{"compound": "NiAl3", "space_group": "Pnma", "method": "DFT (r2SCAN)", "volume [Å³ per atom]": 14.3}
{"compound": "SrHf2O4F2", "space_group": "C2/c, no. 15", "method": "r²SCAN+rVV10", "volume [Å³ per atom]": 12.6}
{"compound": "EuPtSi2 (europium platinum silicide)", "space_group": "Cmcm, no. 63", "method": "DFT (r2SCAN)", "volume [Å³ per atom]": 19.1}
{"compound": "tetragonal SiS2", "space_group": "I-42d", "system": "-3% biaxial strain in the (001) plane", "method": "PBE+D3(BJ)", "volume [Å³ per atom]": 20.4, "experiment": "unstrained SiS2 (I-42d): volume = 21.34 Å³/atom (diffraction)"}